First-principles data

fcc cobalt metal by r²SCAN => zero point swelling 0.43 % of volume, volume at 300 K 10.94 Å³/atom, density at 300 K 8.94 g/cm³, static bulk modulus 208 GPa, bulk modulus at 0 K 205 GPa, bulk modulus at 300 K 201 GPa; vs experiment: volume = 11.17 Å³/atom (diffraction), density = 8.8 g/cm³ (fcc, 298 K), bulk modulus = 187 GPa (fcc)
AgCu2SbS4 (I-42m) by r²SCAN => zero point swelling 0.61 % of volume, volume at 300 K 21.08 Å³/atom, density at 300 K 4.78 g/cm³, static bulk modulus 70 GPa, bulk modulus at 0 K 68 GPa, bulk modulus at 300 K 66 GPa